DFT results

1. Ba8Rh3Ag2 (C2/m): r2SCAN meta-GGA E_above_hull 46 meV atom⁻¹, E_coh per atom 3.14 eV/atom, total DOS at the Fermi energy 0.55 per eV per atom, Sommerfeld parameter γ from the bare DOS at EF 16.8 mJ/(mol K²), mass per unit volume 4.95 g/cm^3
2. MgY2Co2 (Immm), at 1.5 GPa: PBEsol+DMFT Sommerfeld constant 8.910 mJ/(mol K²)
3. Ba2Pt4Sb3As (P-4m2): r2SCAN meta-GGA E_above_hull 23 meV atom⁻¹, E_coh per atom 4.61 eV/atom, total DOS at the Fermi energy 0.55 per eV per atom, Sommerfeld parameter γ from the bare DOS at EF 13.1 mJ/(mol K²), mass per unit volume 10.53 g/cm^3, formation enthalpy with spin-orbit coupling -0.850 eV/atom
4. Mo2P3 (P-6m2): PBEsol+DMFT Sommerfeld constant 2.830 mJ/(mol K²)
5. K3Ag2CdCl9 (P-3m1): r2SCAN+rVV10 E_above_hull 46 meV atom⁻¹, E_coh per atom 2.93 eV/atom, total DOS at the Fermi energy 0.21 per eV per atom, Sommerfeld parameter γ from the bare DOS at EF 7.5 mJ/(mol K²), mass per unit volume 3.24 g/cm^3
6. Sn4SbAsSe2 (P2/m): r2SCAN+rVV10 E_above_hull 83 meV atom⁻¹, E_coh per atom 3.33 eV/atom, total DOS at the Fermi energy 0.57 per eV per atom, Sommerfeld parameter γ from the bare DOS at EF 10.72 mJ/(mol K²), mass per unit volume 6.59 g/cm^3, formation enthalpy with spin-orbit coupling -0.178 eV/atom
7. Pd4Ni (Fmmm): PBEsol+DMFT Sommerfeld constant 43.630 mJ/(mol K²)
8. CaLaY2Sb4 (P2/m): r2SCAN+rVV10 E_above_hull 52 meV atom⁻¹, E_coh per atom 4.59 eV/atom, total DOS at the Fermi energy 0.40 per eV per atom, Sommerfeld parameter γ from the bare DOS at EF 7.60 mJ/(mol K²), mass per unit volume 5.55 g/cm^3, formation enthalpy with spin-orbit coupling -1.311 eV/atom
9. BaNi2Ge (Pmmn): r2SCAN meta-GGA entropy of lattice vibrations at 50 K 20.8 J/(mol K), entropy of lattice vibrations at 100 K 57.2 J/(mol K), entropy of lattice vibrations at 200 K 113.2 J/(mol K), entropy of lattice vibrations at 298 K 150.0 J/(mol K), entropy of lattice vibrations at 600 K 218.0 J/(mol K), entropy of lattice vibrations at 1000 K 268.4 J/(mol K)
10. Li6MoN4 (P4_2/nmc): r2SCAN meta-GGA entropy of lattice vibrations at 50 K 3 J/(mol K), entropy of lattice vibrations at 100 K 19 J/(mol K), entropy of lattice vibrations at 200 K 78 J/(mol K), entropy of lattice vibrations at 298 K 143 J/(mol K), entropy of lattice vibrations at 600 K 298 J/(mol K), entropy of lattice vibrations at 1000 K 429 J/(mol K)
11. KSi2O3N (P6_322): r2SCAN, harmonic DFT-r2SCAN zero point energy 92.0 meV atom⁻¹, vibrational entropy S_vib at 298 K (r2SCAN) 116.2 J/(mol K)
12. CoAgInBi (Pmn21), -2.25% uniaxial strain along [100]: PBEsol+DMFT Sommerfeld constant 9.512 mJ/(mol K²)
13. SrGa2Se4 (Cccm): r2SCAN+rVV10 constant-volume heat capacity at 50 K 65.1 J/(mol K), constant-volume heat capacity at 100 K 120.4 J/(mol K), constant-volume heat capacity at 200 K 156.1 J/(mol K), constant-volume heat capacity at 298 K 165.9 J/(mol K), constant-volume heat capacity at 600 K 172.2 J/(mol K), constant-volume heat capacity at 1000 K 173.6 J/(mol K)
14. Y4GaSeS2 (P2/m): r2SCAN meta-GGA E_above_hull 36 meV atom⁻¹, E_coh per atom 5.31 eV/atom, total DOS at the Fermi energy 0.38 per eV per atom, Sommerfeld parameter γ from the bare DOS at EF 7.12 mJ/(mol K²), mass per unit volume 5.11 g/cm^3
15. BaSrO2 (R-3m): r2SCAN, harmonic ω_upper/ω_lower of the lowest phonon gap (r2SCAN, 1 if none) 1, DFT-r2SCAN zero point energy 35.2 meV atom⁻¹, vibrational entropy S_vib at 298 K (r2SCAN) 126.8 J/(mol K)
16. RhIrCuSi (F-43m): r2SCAN meta-GGA E_above_hull 31 meV atom⁻¹, E_coh per atom 5.76 eV/atom, total DOS at the Fermi energy 0.30 per eV per atom, Sommerfeld parameter γ from the bare DOS at EF 2.88 mJ/(mol K²), mass per unit volume 12.77 g/cm^3, formation enthalpy with spin-orbit coupling -0.462 eV/atom
17. Al–La–O glass (28.8 at.% Al, 11.2 at.% La and 60 at.% O): r2SCAN+rVV10 (remark: a learned potential made the glass) vibrational entropy at room temperature 2.04 k_B per atom, ZPE 79.7 meV atom⁻¹
18. Sc2Cu2P3 (C2/m): r2SCAN meta-GGA E_above_hull 34 meV atom⁻¹, E_coh per atom 4.72 eV/atom, total DOS at the Fermi energy 0.08 per eV per atom, Sommerfeld parameter γ from the bare DOS at EF 1.40 mJ/(mol K²), mass per unit volume 4.63 g/cm^3
19. Cr3Mn (P4/mmm): r2SCAN meta-GGA E_above_hull 23 meV atom⁻¹, E_coh per atom 3.40 eV/atom, total DOS at the Fermi energy 0.47 per eV per atom, Sommerfeld parameter γ from the bare DOS at EF 4.48 mJ/(mol K²), mass per unit volume 6.49 g/cm^3
20. Y3GaOS (P2_1/m): r2SCAN meta-GGA E_above_hull 88 meV atom⁻¹, E_coh per atom 5.53 eV/atom, total DOS at the Fermi energy 0.32 per eV per atom, Sommerfeld parameter γ from the bare DOS at EF 4.50 mJ/(mol K²), mass per unit volume 4.64 g/cm^3
21. Sc3Au4Zn2Ga2 (P-3m1): r2SCAN meta-GGA E_above_hull 59 meV atom⁻¹, E_coh per atom 3.76 eV/atom, total DOS at the Fermi energy 0.43 per eV per atom, Sommerfeld parameter γ from the bare DOS at EF 11.2 mJ/(mol K²), mass per unit volume 9.64 g/cm^3, formation enthalpy with spin-orbit coupling -0.656 eV/atom
22. RhCo3Pt2 (P-3m1): PBEsol+DMFT Sommerfeld constant 110.28 mJ/(mol K²)
23. anatase TiO2: PET-OMAD-S (machine-learned potential) min. optical phonon freq. at Γ (imag. as negative) 125.5 cm-1, mean coefficient of linear thermal expansion at room temperature 6.309 ppm/°C, linear thermal expansion coefficient perpendicular to the c axis at room temperature 4.793 ppm/°C, linear thermal expansion coefficient parallel to the c axis at room temperature 9.341 ppm/°C, mode-averaged Grüneisen parameter at room temperature 1.251, molar heat capacity at constant pressure and 300 K 56.61 J/(mol K); vs measured: linear thermal expansion coefficient = 10.2 10⁻⁶/K (anatase, polycrystal), linear thermal expansion coefficient = 4.47 10⁻⁶/K (in the basal plane, at 298 K, by synchrotron x-ray diffraction, on a powder), linear thermal expansion coefficient = 7.38 10⁻⁶/K (anatase, along c, 273 K, leading term of polynomial fit to data), heat capacity = 57 J/(mol K) (anatase); TiO2 (rutile, P42/mnm): Grüneisen parameter = 1.72 (298 K, thermal, from Hill average bulk modulus, ultrasonic pulse)
24. K2Ba2Mg7Ga4F24 (Fd-3m): r2SCAN, quasi-harmonic to first order, at constant pressure, with the electrons' part, if any heat capacity at constant pressure at room temperature (r2SCAN) 881 J/(mol K)